DFT results

r²SCAN gives C15 Rh2Lu a mean atomic volume of 17 Å³ per atom. Experimentally, it has a volume of 16.58 Å³/atom (diffraction). GGA-PBEsol predicts that tetragonal intermetallic Ti2Os (No. 139) has a logarithmically averaged phonon energy ħω_log of 24.2 meV, a λL (clean limit) of 51 nm, a clean-limit coherence length of 462 nm and an electron–phonon coupling constant times mean square phonon energy of 309 meV².